composition	value (experimental) [kJ/mol]
AlNi3 (Pm-3m, polycrystal, 1522 K): Partial molar enthalpy of mixing of Ni in γ'-(Ni,Pt)3Al with 2.0 at.% Pt replacing Ni (24.3 at.% Al) at 1522 K, per mole of Ni, relative to pure solid Ni; positive is endothermic	7.1
AlNi3 (Pm-3m, polycrystal, 1505 K): Partial molar enthalpy of mixing of Ni in Al-rich γ'-(Ni,Pt)3Al with 25.2 at.% Pt replacing Ni (26.7 at.% Al) at 1505 K, per mole of Ni, relative to pure solid Ni; negative is exothermic	-8.1
TiAl (P4/mmm, polycrystal): Arrhenius activation energy (a positive barrier) for interdiffusion of Ta solute in single-phase gamma-TiAl with 54 at.% Al, averaged over about 1 to 4 at.% Ta replacing Ti, between 1200 and 1300 degC	271
Fe2O3 (R-3c, powder): Regular-solution interaction parameter W of the mixing enthalpy of the hematite-corundum solid solution (Fe,Al)2O3, with ΔHmix = W·X·(1−X) and X the mole fraction of Fe2O3; positive means that mixing Al2O3 into Fe2O3 is endothermic (uncertainty ±10 kJ/mol)	116